First-principles data

Q: What does r2SCAN+rVV10 give for amorphous Ta60Ba20La10Si10 oxide (remark: a learned potential made the glass)?
A: The harmonic specific heat at 100 K is 0.144 J/(g K), the harmonic specific heat at 150 K is 0.202 J/(g K), the harmonic specific heat at 200 K is 0.246 J/(g K), the harmonic specific heat at 250 K is 0.280 J/(g K), the harmonic specific heat at 300 K is 0.306 J/(g K) and the harmonic specific heat at 400 K is 0.341 J/(g K).

Q: What does r²SCAN give for CaMg3Au4 (space group P4/mmm)?
A: The stiffness coefficient c11 is 126 GPa, the stiffness coefficient c12 is 39.9 GPa, the stiffness coefficient c13 is 64.7 GPa, the stiffness coefficient c33 is 110 GPa, the stiffness coefficient c44 is 33.3 GPa and the stiffness coefficient c66 is 17.2 GPa.

Q: What does r²SCAN give for K2BeH4 (space group Pnma)?
A: The closest Be–H contact distance is 1.45 angstrom and the closest K–H contact distance is 2.69 angstrom.

Q: What does HSE06 give for MnCr2Se4 (space group P-1)?
A: The calculated bandgap energy is 1.2 eV.

Q: What does r²SCAN give for palladium(II) selenide (space group P6_3/mmc)?
A: The R(450 nm) is 57 %, the R(550 nm) is 78 %, the R(633 nm) is 77 % and the R(650 nm) is 76 %.

Task: estimate the PET-OMat-S (machine-learned potential) result for VTaP2 (space group P-3m1).
Answer: Voigt–Reuss–Hill shear modulus 109.7 GPa, modulus of elasticity (Hill average) 269.0 GPa, stiffness matrix element C11 228.5 GPa, stiffness matrix element C12 84.49 GPa, stiffness matrix element C13 142.6 GPa and stiffness matrix element C33 346.2 GPa

Q: What does r2SCAN+rVV10 give for Na2U2PuSe6 (space group C2/m)?
A: The ΔHf is -1.6 eV/atom.

Task: estimate the r2SCAN+rVV10 result for the baddeleyite-type HfO2(001)–CuAu(101) interface (remark: this method failed a lab check: a work of adhesion's change between two substrates).
Answer: interfacial cleavage energy 1.05 J m-2, interfacial work of adhesion (bounded above by 2γ of the metal) 1.05 J m-2 and θc 105 °

Task: estimate the r2SCAN+rVV10 with HSE06 band edges result for the P4/nmm LaCuOS(102)/Fd-3m Si(100) heterojunction.
Answer: band offset VBM(LaCuOS) − VBM(Si) -0.515 eV and band offset CBM(LaCuOS) − CBM(Si) 1.23 eV

Task: estimate the PBEsol result for B1 zinc sulfide.
Answer: volume per atom 16 A^3/atom
In experiments on ZnS (4-layer polytype, P63mc), the volume is 19.81 Å³/atom (diffraction).

Task: estimate the r²SCAN result for ScTi3Co4 (space group P4/mmm).
Answer: ε2^inter(3 eV) 25 and ε2^inter(5 eV) 9.6

Q: What does PBEsol give for Ti2Rh8ZnIn3Ga2 (space group I4/mmm)?
A: The volume per atom is 15 A^3/atom.

Q: What does r²SCAN give for cadmium oxide (space group P3m1)?
A: The Cd root mean square displacement (1D RMSD) at 0 K is 0.044 angstrom and the O root mean square displacement (1D RMSD) at 0 K is 0.060 angstrom.

Q: What does r2SCAN+U give for FeO (space group C2/c)?
A: The occupation n_3d per Fe atom is 6.2, the mean energy of the filled iron 3d states measured from the valence band edge is -3.48 eV, the occupation n_2p per O atom is 5.3 and the mean energy of the filled oxygen 2p states measured from the valence band edge is -4.24 eV.

Task: estimate the r²SCAN result for HfZr6In (space group Amm2) (+0.8% uniaxial strain along [001]).
Answer: maximum distance from Zr to its first-shell neighbors 3.346 angstrom and mean strain normal to the load axis -0.258 %

Q: What does PBEsol give for SrNiSi (space group P4/nmm)?
A: The wavenumber of the lowest-lying optical phonon at the Brillouin zone centre (negative if imaginary) is 86.50 cm⁻¹.

Task: estimate the r²SCAN result for the (001) surface plane of La15GdO24 (space group C2) (top layer LaO2, then O, from the bulk band edges).
Answer: CBM depth below vacuum 0.6 eV

Q: What does PBEsol give for ScBiAs2O8 (space group Pnc2)?
A: The bulk elastic modulus is 138 GPa.

Q: What does PBEsol give for Co4Sb4SeS3 (space group R3) (remark: doubtful)?
A: The hole eff. mass (directional harmonic avg.) is 0.451 m_0.

Task: estimate the r2SCAN + SOC result for holes in LiBeAs (space group P4/nmm).
Answer: maximum power factor per unit relaxation time (PF/τ) at 300 K 18 ×10¹⁰ W/(m K² s), maximum power factor per unit relaxation time (PF/τ) at 600 K 44 ×10¹⁰ W/(m K² s) and maximum power factor per unit relaxation time (PF/τ) at 900 K 74 ×10¹⁰ W/(m K² s)

Q: What does r2SCAN+rVV10 give for Ca3SnSe4 (space group R-3m)?
A: The shear modulus G is 34 GPa and the Young's modulus is 85 GPa.

Task: estimate the r²SCAN result for Hf4FeCuP2 (space group Pm).
Answer: bulk elastic modulus 158 GPa

Task: estimate the PBEsol+DMFT at 600 K with a fixed double counting result for Fe2CoAl5 (space group P4/mmm) (double counting: fixed, bands: pbesol, kelvin: 600).
Answer: magnetic-ion character at the poorer band edge in DMFT, set to 0 if gapless or if a wide band determines the gap 0.00 %

Q: What does MACE-MPA-0 (machine-learned potential) give for Ti2Si (space group P-62m)?
A: The volume per atom is 16 A^3/atom.

Task: estimate the r2SCAN+rVV10 result for I4/mmm Hf3Te2(001)/Pbcm TlF(100).
Answer: minimum interfacial distance 3.85 angstrom and interfacial dipole shift -0.04 eV

Task: estimate the r2SCAN + SOC result for Cs2CrS3 (space group Cmce).
Answer: MCA constant 0.031 MJ/m³, E_MAE 0.038 meV per magnetic atom and μ₀M_spin 0.12 T

Task: estimate the r²SCAN result for Ba2HfReN5 (space group Pbcn).
Answer: density ρ 7.61 g/cm³, signed distance to the hull of all other phases (positive above) -42 meV/atom and crystal binding energy relative to isolated atoms 5.81 eV/atom

Q: What does r2SCAN+rVV10 give for Zn4(C2O4)(PO4)2·2H2O (space group P21/c)?
A: The Vzz(C) is 3.83 ×10²¹ V/m², the EFG asymmetry (C) is 0.36, the Vzz(P) is -1.16 ×10²¹ V/m² and the EFG asymmetry (P) is 1.

Q: What does r²SCAN give for LaAlO3 (space group P-1)?
A: The electron effective mass m* is 1.00 m_0.

Q: What does r²SCAN give for Ti3InN (space group Cmcm)?
A: The shear modulus G is 80.9 GPa, the Young's modulus is 204 GPa, the Poisson ratio (ν) is 0.26, the density ρ is 6.03 g/cm³, the K is 138 GPa and the universal anisotropy index A^U is 0.37.
In experiments on Ti3InN (cubic, Pm-3m), the density is 6.15 g/cm³ (X-ray density).

Task: estimate the PBEsol+D3 result for BaCaHgP2 (space group Cmc2_1).
Answer: electron effective mass m* 0.15 m_0

Task: estimate the N12 result for ErNiSb (space group F-43m) (on the lattice of ErNiBi).
Answer: calculated bandgap energy 0.0 eV